First-principles data

compound, space group, system, functional, remark, result, experiment
Au2ZnSiTe4, I-42m, -, MGGAC, -, electron effective mass m* 0.09 mₑ, -
amorphous In2O3, -, Ru dopant on an In site (Ru_In), HSE06, this method failed its lab check; a learned potential made the glass; only 3 of 6 sites gave a value; often metastable, "CTL standard deviation across sites, (0/-1), relative to E_VBM 0.44 eV; CTL standard deviation across sites, (+1/-1), relative to E_VBM 0.10 eV", -
Sr2CaLaO4, P2/m, -, r2SCAN, -, luminous transmittance of a 10 nm thick film 94 %; bandwidth of hyperbolic dispersion 0.00 eV; mean interband ε″ (800–2500 nm) 0.73, -
Sc6Nb3C8, P-1, -, r2SCAN, -, K_0 184 GPa, -
P-3m1 HfSe2(0001) on I-42d AgAlTe2(101), -, -, r²SCAN+rVV10 with HSE06 band edges, -, hole barrier from HfSe2 into AgAlTe2 -0.12 eV; electron barrier from AgAlTe2 into HfSe2 -1.08 eV, -
GdYSc2O6, Pmn21, -, SCAN+rVV10, -, max. atomic spin moment m_s 6.836 Bohr magnetons, -
Cs2SiCl5I, I4mm, -, HSE06, without LO-TO splitting, ω_max(Γ) 418 cm⁻¹, -
Fr2RbMoF6, Fm-3m, -, r²SCAN+U, -, local magnetic moment on Mo 1.75 Bohr magnetons; local magnetic moment on F 0.03 Bohr magnetons, -
MgHfNi2Bi2, I-42d, at 300 K, r2SCAN, -, cubic-to-harmonic force ratio in percent at classical thermal displacements 15; percent 4-phonon contribution to τ⁻¹ of heat-carrying phonons 5; percentage of lattice thermal conductivity from wave-like tunnelling 2, -
HoCuGe, P63/mmc, -, r²SCAN + spin-orbit coupling, "The undoped crystal's own electrons and holes change the coefficient by 10 μV/K or more up to 10²¹ per cm³ at 300 K, up to 10²¹ at 600 K and up to 10²¹ at 900 K, and the second set's often at heavier doping and lower temperature too. Those values, of which some even have their sign reversed, hang on the overlap, and on giving electrons and holes the same relaxation time. r2SCAN can close a real gap. In the DFT code and without spin-orbit coupling, HSE06 gives these bands no gap", "S (undoped, 300 K) -13 uV/K; S (undoped, 600 K) -25 uV/K; S (undoped, 900 K) -33 uV/K", -
Ba3FeTa2O9, C2/m, -, r²SCAN+U, -, effective mass of electrons along the crystallographic b axis 0.80 mₑ; electron effective mass along a direction 14° from [101] 0.85 mₑ; electron effective mass at 21° from the c axis 1.3 mₑ, -
sulvanite Cu3NbTe4, -, F dopant on a Te site (F_Te), r²SCAN+rVV10 with HSE06 band edges, further charges may be stable, no. of unpaired e⁻ (charge +1) 0.00; no. of unpaired e⁻ (charge 0) 1, -
La4Ga2O9, P21/c, electrons, r²SCAN + spin-orbit coupling, -, absolute Seebeck coefficient S(T = 900 K) at doping level N = 1e+18 cm⁻³ -561 uV/K; absolute Seebeck coefficient S(T = 900 K) at doping level N = 1e+19 cm⁻³ -364 uV/K; absolute Seebeck coefficient S(T = 900 K) at doping level N = 1e+20 cm⁻³ -178 uV/K; absolute Seebeck coefficient S(T = 900 K) at doping level N = 1e+21 cm⁻³ -25 uV/K, -
quartz (silica), P3221, vacancy–Zr complex (V_Si–Zr_Si), HSE06, Zr_Si–v_Si(-4) can rearrange into a lower defect; Zr_Si–v_Si(-4) has rearranged away from the named sites; Zr_Si–v_Si(-4) may not be converged; Zr_Si–v_Si can rearrange into a lower defect; v_Si(-4) may not be converged, pairing energy for Zr_Si^0 + V_Si^4- → (Zr_Si-V_Si)^4- (isolated defects minus complex) 1.46 eV, -
Sc2MoTc3, P63/mmc, (10-10) surface plane, r2SCAN, -, surface energy per unit area 2.26 J/m2, -
KV3O8, P21/m, -, r2SCAN, -, "calculated smallest direct band-gap energy E_g,dir 2.47 eV", "smallest direct gap 2.23 eV (powder, diffuse reflectance)"
ScZrFeNi, P4mm, -, r2SCAN, -, interband ε_2 at 3 eV 15; interband ε_2 at 5 eV 11, -
ScTaC2, R-3m, -, r2SCAN, -, K_0 244 GPa, -
Mg6Ni2Ga, Immm, -, r2SCAN, -, minimum Ni–Ni interatomic distance 2.27 Å; Ni–Ga nearest-neighbor distance 2.47 Å; Mg–Ni nearest-neighbor distance 2.53 Å; Mg–Ga nearest-neighbor distance 2.80 Å, -
polar orthorhombic hafnium oxide, -, "migration of the Ta_Hf–V_Hf pair, q = -3", RPA+ on r²SCAN's orbitals, this method missed its lab check, migration barrier along [0 0 1] 2.88 eV, -
KFeH4P4O14, P-1, -, r²SCAN+U+rVV10, -, volume per atom 11.2 A^3/atom, -
La2ScMgO, P4/mmm, -, r2SCAN, -, second-order elastic constant C11 100 GPa; second-order elastic constant C12 2.2 GPa; second-order elastic constant C13 52.9 GPa; second-order elastic constant C33 145 GPa; second-order elastic constant C44 46.7 GPa; second-order elastic constant C66 17.6 GPa, -
Pb4GeTeS4, R3m, -, r²SCAN+rVV10, -, E_hull 52 meV/atom; atomisation energy per atom 3.65 eV per atom; crystallographic density D_x 7.27 g/cc; ΔH_f (incl. SOC) -0.428 eV per atom, -
BaAg2SiSe2S2, C2, -, r²SCAN+rVV10 and r²SCAN, -, "vibrational frequency with the highest IR intensity 518 cm⁻¹; I_IR of the strongest band 576 km/mol; IR intensity summed over all modes 2162 km/mol; ω_LO,max 541 cm⁻¹", -
Y2MnO4(AsO4), I-4m2, "(100) surface plane, outermost layer 2 O, subsurface Y2MnO4As", r²SCAN+U, -, calculated surface gap 1.66 eV, -
La2Ga2IBr, P3m1, -, r²SCAN+rVV10, -, minimum Ga–Ga interatomic distance 2.57 Å; La–Br nearest-neighbor distance 3.08 Å; La–Ga nearest-neighbor distance 3.08 Å; La–I nearest-neighbor distance 3.28 Å, -
ThAg2P2, P-3m1, 300 K, r2SCAN, -, grain-interior phonon thermal conductivity parallel to a at 100 nm grain size 2.3 W/(m K); κ_L ∥ b (within one 100 nm grain) 2.3 W/(m K); κ_L ∥ c (within one 100 nm grain) 1.7 W/(m K), -
Sr2SnO4, Pbam, -, r2SCAN, -, crystallographic density D_x 5.73 g/cc; energy relative to competing phases 36 meV/atom; atomisation energy per atom 5.21 eV per atom, -
LaB2C, R-3m, -, MACE-MPA-0 (machine-learned potential), -, volume per atom 12.8 A^3/atom, -
ScZn2Al, Amm2, -, r2SCAN, -, reflectance at 450 nm 55 %; reflectance at 550 nm 59 %; reflectance at 633 nm 59 %; reflectance at 650 nm 60 %, -
MgCd2ZnSe4, I-4, "Mg on the Zn site (Mg_Zn), under the most favorable growth conditions for the defect", r²SCAN+rVV10 with HSE06 band edges, -, "E_f(q = +2, E_F = E_VBM) 0.95 eV; E_f(q = 0, E_F = E_VBM) 0.00 eV", -
Sr3Mg2Sn9, Immm, -, r2SCAN, -, PDOS(E_F) of strontium 4d orbitals per eV per atom of Sr 0.29; PDOS(E_F) of tin 5s orbitals per eV per atom of Sn 0.081; PDOS(E_F) of tin 5p orbitals per eV per atom of Sn 0.39, -